DFT results

Task: estimate the DFT (PBEsol) result for the Ca-Y-Pt-In compound CaYPt4In2 (P-6m2) (remark: without LO-TO splitting).
Answer: top zone-centre optical mode 222 1/cm

Q: What does r²SCAN+rVV10 give for Ba2SiSe4 (P21/m)?
A: The Pugh ratio (K/G) is 1.88, the longitudinal sound velocity is 3.34 km s⁻¹, the transverse speed of sound is 1.86 km s⁻¹, the average sound velocity is 2.07 km s⁻¹, the Debye temperature θD is 199 K and the κ_min is 0.41 W/mK.

Q: What does r²SCAN shifted to the HSE06 gap give for LiBa3RuIrO9 (P63mc)?
A: The refractive index perpendicular to the c axis at 589 nm is 2.92 and the refractive index along the c axis at 589 nm is 4.28.

Q: What does r2SCAN meta-GGA give for NpFe4P12 (Im-3)?
A: The unsigned on-site spin magnetic moment (Np, w/ SOC) is 3.01 Bohr magnetons and the net spin magnetic moment including spin–orbit interaction is 2.88 μB per formula unit.

Q: What does r²SCAN with HSE06 band edges give for the V(Sr) defect in scheelite-type strontium chromate (growth conditions most conducive to defect formation)?
A: The ΔHf (EF = E_VBM + Eg/2) is 3.47 eV.

Q: What does r²SCAN+rVV10 give for MgWMoN4H2 (P3m1)?
A: The theoretical density is 7.67 g/cc, the energy relative to competing phases is 1 meV per atom and the cohesive energy (E_coh) is 5.28 eV/atom.

Q: What does r²SCAN+rVV10 give for P42/mnm IrO2(101) on P-62m CaAgAs(10-10) (remark: this method failed a lab check: work of separation)?
A: The ideal work of separation (W_sep) is 2.03 J/m^2.

Task: estimate the r²SCAN+U result for the V(Sr)× defect in strontium cobalt oxide (Sr2Co2O5) (Ima2) (strontium-rich environment).
Answer: unrelaxed formation energy E_f 9.19 eV

Q: What does r²SCAN + SOC give for the Ti-Nb-Mn-Co compound TiNbMnCo (P4mm)?
A: The μ_orb of Mn (spins ∥ a) is 0.002 Bohr magnetons and the μ_orb of Co (spins ∥ a) is 0.045 Bohr magnetons.

Q: What does r2SCAN meta-GGA give for strontium aluminum nitride (Sr3Al3N5) (P-1)?
A: The modulus of rigidity (G) is 57 GPa and the elastic modulus (E) is 147 GPa.

Q: What does HSE06 hybrid DFT give for thallium barium molybdenum fluoride (TlBaMoF6) (P-31c)?
A: The calculated smallest direct gap is 3.09 eV.

Q: What does r2SCAN meta-GGA give for TeO3 (tellurium trioxide) (Pnna)?
A: The average volume per atom is 12.9 Å3/atom.
As measured, TeO3 (R-3c) has a volume of 11.27 Å³/atom (diffraction).

Task: estimate the r2SCAN meta-GGA result for SrY12Ni6 (Im-3).
Answer: magnetic moment per atom 0.00 Bohr magnetons per atom

Task: estimate the r2SCAN meta-GGA result for CrPdAl2 (P4/mmm) (remark: metallic, and in good metals electrons carry most of the heat).
Answer: Pugh ratio (K/G) 3.23, longitudinal sound velocity 5.49 km s⁻¹, transverse speed of sound 2.57 km s⁻¹, average sound velocity 2.89 km s⁻¹, Debye temperature θD 354 K and κ_min 1.0 W/mK

Q: What does r²SCAN+rVV10 shifted to the HSE06 gap give for CsSnSeS2 (P-1)?
A: The refractive index along the c axis at 589 nm is 2.19, the RI at 589 nm (vibration direction 22° from a) is 2.48 and the principal refractive index at 589 nm approximately along b* is 2.67.

Q: What does DFT (PBEsol) give for RuCo5Cu2 (P-6m2) (+1.12% shear strain between [11-20] and [0001])?
A: The mean nearest-neighbour distance is 2.449 Å, the minimum first-shell coordination distance d_min of Co is 2.404 Å and the longest Co–X distance (X = first-shell neighbor) is 2.548 Å.

Q: What does r2SCAN meta-GGA give for ScSbO3 (C2/c)?
A: The enthalpy of formation is -2.56 eV/atom.

Q: What does HSE06 hybrid DFT give for thallium gallium uranium bromide (TlGaUBr6) (P-31c)?
A: The max. abs. magnetic moment per U atom (within atomic spheres) is 1.95 Bohr magnetons.

Q: What does r²SCAN+rVV10 give for calcium silver antimonide (CaAgSb2) (P4/nmm)?
A: The imaginary part of the interband dielectric function at 0.5 eV is 114, the imaginary part of the interband dielectric function at 0.75 eV is 64, the imaginary part of the interband dielectric function at 1 eV is 25, the imaginary part of the interband dielectric function at 1.25 eV is 12, the imaginary part of the interband dielectric function at 1.5 eV is 7.2 and the imaginary part of the interband dielectric function at 2 eV is 3.5.

Task: estimate the HSE06 hybrid DFT result for Fe on Ga's site next to Sn on Ga's site in wurtzite GaN (P63mc) (remark: shallow levels aren't counted).
Answer: most positive stable net charge 1 e and lower limit of the stable charge-state range 0 e

Task: estimate the r2SCAN meta-GGA result for LaMnSbO (P4/nmm).
Answer: modulus of rigidity (G) 37 GPa and elastic modulus (E) 92 GPa

Task: estimate the r²SCAN+U shifted to the HSE06 gap result for cerium cobalt oxide (CeCoO3) (Cmcm).
Answer: calculated E_onset − Eg 0.05 eV, threshold energy for direct absorption of 10 per micrometer 2.55 eV, direct absorption coefficient at 589 nm 0.00 per μm and ideal solar cell efficiency η (thickness L = 0.5 μm, direct absorption) 17.2 %

Task: estimate the r²SCAN+U result for SrLaCuMnO6 (R3).
Answer: modulus of rigidity (G) 68 GPa and elastic modulus (E) 181 GPa

Task: estimate the r2SCAN meta-GGA result for zirconium tantalum carbide (ZrTa3C4) (Pm-3m).
Answer: bulk elastic modulus 311 GPa

Task: estimate the DFT (PBEsol) result for Mg2SnO3 (P2/m).
Answer: calculated band gap 0.00 eV

Q: What does r²SCAN+rVV10 give for KAc3GeTe3 (I4132)?
A: The theoretical density is 6.43 g/cc, the energy relative to competing phases is 11 meV per atom and the cohesive energy (E_coh) is 4.59 eV/atom.

Q: What does r²SCAN+U give for MgCoO3 (P-1)?
A: The average volume per atom is 9.4 Å3/atom.

Task: estimate the HSE06 hybrid DFT result for the (010) facet of Rb3AsO4 (rubidium arsenate) (Pnma) (top layer Rb, then O, from the bulk band edges).
Answer: surface ionization energy 5.09 eV

Task: estimate the r2SCAN meta-GGA result for chromium zirconium sulfide (CrZr3S6) (R-3).
Answer: magnetic moment per atom 0.00 Bohr magnetons per atom

Q: What does r²SCAN+U give for nickel oxide (Ni9O10) (P-1)?
A: The magnetic moment per atom is 0.00 Bohr magnetons per atom.

Q: What does r2SCAN meta-GGA give for the Ca-Ni-Al compound CaNi6Al12 (R-3m)?
A: The EFG tensor eigenvalue Vzz for Ca is -0.77 ×10²¹ V/m², the asymmetry parameter of the electric field gradient at Ca is 0.00, the absolute value of the nuclear quadrupole coupling constant of calcium is 0.760 MHz, the highest-frequency Ca NQR line is 0.163 MHz, the EFG tensor eigenvalue Vzz for Ni is 1.07 ×10²¹ V/m² and the asymmetry parameter of the electric field gradient at Ni is 0.67.

Task: estimate the r²SCAN+rVV10 result for C6H8MnO4S2 (P21212).
Answer: elastic stiffness constant C44 12.1 GPa, elastic stiffness constant C55 14.4 GPa and elastic stiffness constant C66 16.9 GPa